DFT results

tetragonal BeCaO2 (space group I-42d), +0.5% biaxial strain in the (001) plane by PET-OMat-S (machine-learned potential) => volume 10.5 Å³/atom
D8m V5Si3 by PBEsol => volume 12.7 Å³/atom [measured: volume 13.21 Å³/atom (diffraction)]
tetragonal Y5Mg3 (space group P4/mmm) by r2SCAN => volume 29.4 Å³/atom
orthorhombic Sr4NiPtCu2P4 (space group Imm2), -2% biaxial strain in the (001) plane by HSE06 => volume 20.3 Å³/atom